orthorhombic BeB2O4 (Pna2_1) | G0W0 with the Bethe-Salpeter equation (from r2SCAN) (remark: estimated for the indirect exciton, with the direct one at 10.73 eV) | calculated optical energy gap from BSE on top of G0W0 10.63 eV
orthorhombic lithium metaborate (LiBO2) (Cmc2_1) | G0W0 with the Bethe-Salpeter equation (from r2SCAN) | calculated optical energy gap from BSE on top of G0W0 7.40 eV | lowest zero-momentum exciton energy EX (G0W0/BSE) 7.40 eV | calculated electron–hole binding energy counted in the optical gap E_opt 1.36 eV; vs experimental value: LiBO2 (P21/c): optical gap 7.56 eV (vacuum-UV transmission cutoff)